{"compound": "Li5Y5Al4Si2P4N20", "space_group": "I-4", "method": "PBEsol ΔSCF, scaled to measurement", "predicted lowest Ce³⁺ 4f → 5d excitation energy [eV]": 2.52}
{"compound": "Ag3Bi3MnSe8", "space_group": "R-3m", "method": "r²SCAN+rVV10", "remark": "metallic, and in good metals electrons carry most of the heat", "ratio of bulk to shear moduli (K/G)": 2.76, "longitudinal sound velocity [km/s]": 3.38, "transverse sound velocity [km/s]": 1.67, "vm [km/s]": 1.88, "Debye temperature TD [K]": 191, "minimal lattice thermal conductivity (k_min) [W m-1 K-1]": 0.44}